First-principles data

CoFe₄SiB₂ [I4/mcm, no. 140]; r²SCAN; bulk modulus K: 208 GPa
V₂MgO₅ [Cmcm, no. 63], under 3 GPa pressure; r²SCAN (remark: doubtful); directional harmonic mean hole mass ⟨1/m_h*⟩⁻¹: 5.191 m0
bowieite (Rh₂S₃); HSE; atomic volume: 15 Å^3/atom; vs measured: volume = 15.54 Å³/atom (diffraction)
Ca₂TeBr₂ [P3̄m1, no. 164]; r²SCAN+rVV10 shifted to the HSE06 gap; refractive index perpendicular to the c axis at 589 nm: 2.14; refractive index along the c axis at 589 nm: 2.09
BiOsBa₂O₆ [R3̄, no. 148], uniaxial strain ∥ [11̄00]: -0.75%; MACE-MPA-0 (machine-learned potential) (remark: not the ground state; doubtful: the cells may differ in a second way, such as a distortion that only some of them made, so their differences needn't come from the stated change); lowest ω_opt(Γ) (< 0 if imaginary): 23.93 1/cm
BaPF₇ [P1̄, no. 2]; r²SCAN; high-frequency edge of the phonon DOS: 918 1/cm; highest zone-center longitudinal optical phonon frequency: 915 1/cm; phonon band centre: 363 1/cm; Debye temperature from the mean lattice vibrational frequency: 696 K; largest gap in the vibrational density of states (VDOS): 148 1/cm; ZPE: 67.4 meV/atom
ordered AgIn₀.₅Ga₀.₅S₂ [I4̄, no. 82]; r²SCAN+rVV10; κ_ph,a (300 K, r2SCAN BTE): 0.72 W/mK; κ_L along b at 300 K (r2SCAN, phonon BTE): 0.72 W/mK; κ_ph ∥ c (300 K, BTE, r2SCAN): 0.60 W/mK; phonon MFP at 50% of cumulative κ_L at 300 K from the Boltzmann transport equation with r2SCAN: 5.6 nm; isotropic average of the lattice thermal conductivity tensor at 300 K without isotopic disorder (phonon Boltzmann equation, r2SCAN meta-GGA): 0.68 W/mK; τ_4ph⁻¹/τ_tot⁻¹ for heat-carrying modes (r2SCAN-BTE, T = 300 K): 37.4 %
C₈H₁₂O₂ [P1̄, no. 2]; r²SCAN+rVV10 shifted to the HSE06 gap; absorption threshold for vertical transitions at α = 1 μm⁻¹: 7.00 eV; calculated absorption onset relative to the band gap: 0.26 eV; absorption threshold for vertical transitions at α = 10 μm⁻¹: 7.28 eV; absorption coefficient at 589 nm from direct transitions: 0.00 per μm; photovoltaic efficiency limit of a 0.5 μm film from direct optical transitions: 0.0 %
CuTlAsCl₆ [C2, no. 5]; r²SCAN+rVV10; magnetic moment: 0.0 Bohr magnetons per atom
Ca4BiPO [I4mm]; r²SCAN; Frohlich constant for electrons: 0.989; E_b (electron polaron): 33 meV; polaron mass for electrons: 0.35 m0; hole Fröhlich parameter α_h: 1.26; polaron binding energy for holes: 42 meV; polaron effective mass m_p* (holes): 0.61 m0
MnN₂O₆ [Pa3̄, no. 205]; r²SCAN+rVV10; largest site-resolved magnetic moment: 4.27 Bohr magnetons; magnetic polarization J: 0.00 T; E(lowest non-FM order) − E(FM): -1 meV per magnetic atom
OsLa₆O₁₂ [R3̄, no. 148]; r²SCAN; principal EFG component V_zz at the La site: -20.6 ×10²¹ V/m²; asymmetry parameter η of the La EFG tensor: 0.61; size of the La NMR quadrupolar coupling C_Q: 103 MHz; maximum lanthanum nuclear quadrupole resonance (NQR) frequency: 21.1 MHz
CoOF₃ [C2/m, no. 12]; r²SCAN+U+rVV10; effective density of states in the valence band at 300 K: 2e+21 cm^-3; splitting between the top valence band and the next same-spin band: 0.02 eV
Pt₂IrV₃ [Imma, no. 74]; r²SCAN; 3d-projected electron count per V site in the occupied bands: 3.9; occupied V 3d band centre relative to E_F: -2.04 eV; 5d-projected electron count per Ir site in the occupied bands: 7.9; occupied Ir 5d band centre relative to E_F: -3.63 eV; 5d-projected electron count per Pt site in the occupied bands: 8.8; occupied Pt 5d band centre relative to E_F: -4.38 eV
InGeSe [R-3m]; r²SCAN+rVV10; κ_ph ∥ c (300 K, BTE, r2SCAN): 1.93 W/mK; phonon MFP at 50% of cumulative κ_L at 300 K from the Boltzmann transport equation with r2SCAN: 94.8 nm; τ_4ph⁻¹/τ_tot⁻¹ for heat-carrying modes (r2SCAN-BTE, T = 300 K): 12.9 %
GaY₃S₆ [Cmc2₁, no. 36], Ga_{S} center, site at 0 0.46 0.77, multiplicity 4, Wyckoff letter a; r²SCAN with HSE06 band edges (remark: further charges may be stable); charge-state transition level (-1/0) referenced to the VBM: 2.18 eV; charge-state transition level (-1/0) under the CBM: 0.91 eV; charge-state transition level (-2/-1) referenced to the VBM: 2.73 eV; charge-state transition level (-2/-1) under the CBM: 0.36 eV; charge-state transition level (-3/-2) referenced to the VBM: 3.09 eV; charge-state transition level (-3/-2) under the CBM: 0.00 eV